compound  symmetry  system  experiment  theory  net magnetization [μB/atom]
ZnNiSi  Pnma  -  -  r²SCAN  0.0
Ga2MnO4  I-4  -  -  r2SCAN+U  0.0
AlGa2N3  Imm2  -  -  r2SCAN+D4  0.0
PuThNa2F8  I-4m2  -  -  r²SCAN  0.5
GdHBrF  R-3m  -  -  r2SCAN+rVV10  0.0
MnAgBr5  P1  -  -  r2SCAN+U+rVV10  0.0
BiMnCr2O8  Cmmm  -  -  r2SCAN+U  0.2
Al3BN4  Pmn2_1  -  -  HSE06  0.0
GaInLa2O6  P2_1/c  -  -  HSE06  0.0
Cr2MnCoSe6  R3  -  -  r²SCAN  1.0
Pd6YNaO8  Pm-3  -  -  r²SCAN  0.0
GaNiTa  Pnma  -  -  r²SCAN  0.0
CrV2WN4  Cmmm  -  -  HSE06  0.6
Ti2SnO6  P-31m  -  -  r2SCAN+rVV10  0.0
SnFe3Ge  R-3m  spins 120° order  -  r²SCAN  0.0
NiZnNa2O4  P4_122  -  -  r²SCAN  0.0
C6H20CuN10  P-1  -  -  r2SCAN+rVV10  0.0
WBi2O6  P2/c  -  -  HSE06  0.0
GaAu2Mn  Fm-3m  -  -  PBEsol+SOC  1.0
CrPt3  P63/mmc  spins up-down-up-down  CrPt3 (Pm-3m): net moment = 0.63 μB/atom (from the magnetisation, on an annealed alloy)  r²SCAN  0.0
Sn3CoNi3  Cm  -  -  r²SCAN  0.3
AgCuP4  P2_1/c  -  -  PBEsol  0.0
W2MnFe3  P63/mmc  -  -  r²SCAN  0.4
FrMgVF6  Imma  -  -  r2SCAN+U  0.0